compound	symmetry	system	functional	result	lab value
MgFe(CO3)2	P-1	calculated at 300 K	r²SCAN+U	wavenumber below which modes carry 50% of the heat in a polycrystal with 100 nm grains 132 cm^-1; wavenumber below which modes carry 90% of the heat in a polycrystal with 100 nm grains 265 cm^-1	-
YHfIr2	P4/mmm	(110) slab, 9.1 Å thick	PET-OMAD-S (machine-learned potential)	surface energy 1.57 J/m2	-
Yb2Se3	Fddd	-	r²SCAN+rVV10	DOS at EF 0.72 per eV per atom	-
Y2Pd6Sn	P-3m1	-	r2SCAN meta-GGA	optical absorption per unit volume of a small spherical particle in water between 400 and 700 nm 17 μm²/μm³; optical absorption per unit volume of a small spherical particle in water between 700 and 1350 nm 5.3 μm²/μm³	-
KLa2PtO5	P4/mbm	-	r2SCAN meta-GGA	number of electrons in occupied 3p states per K atom 6.0; barycentre of the filled part of the K 3p band referenced to the valence band edge Ev -12.82 eV; number of electrons in occupied 5d states per La atom 1.2; barycentre of the filled part of the La 5d band referenced to the valence band edge Ev -2.88 eV; number of electrons in occupied 4f states per La atom 0.2; barycentre of the filled part of the La 4f band referenced to the valence band edge Ev -1.90 eV	-
Cu6Zn3As4S12	P1	-	r2SCAN meta-GGA	E_above_hull 34 meV/atom; cohesive energy 3.42 eV per atom; crystal density 4.38 g/cm^3	Cu6Zn3As4S12 (nowackiite, R3): density = 4.3 g/cm³ (single crystal, calculated from cell, X-ray)
Li2EuGeS4	I-42m	geometry optimized with r2SCAN	PBE0	computed energy band gap 2.86 eV	band gap = 2.54 eV
Y6Au5	Immm	-	r2SCAN meta-GGA	real permittivity ε′ at 633 nm -5.5; absorptive part ε2 of the complex permittivity for 633 nm light 7.6	-
LaZrTa3O11	P6322	(21-30) slab	r2SCAN meta-GGA	surface energy 1.24 J/m2	-
CsK2ScI6	R3	-	r²SCAN+rVV10	average partial charge on cesium by Bader partitioning 0.82 e; average partial charge on potassium by Bader partitioning 0.84 e; average partial charge on scandium by Bader partitioning 1.84 e; average partial charge on iodine by Bader partitioning -0.72 e	-
Ni5InSe8	F-43m	-	r2SCAN meta-GGA	electric field gradient Vzz at In 0.00 ×10²¹ V/m²	-
CaRuB4	Pbam	-	r2SCAN meta-GGA	mean imaginary dielectric constant ε₂ due to interband transitions at wavelengths of 800 to 2500 nm 16	-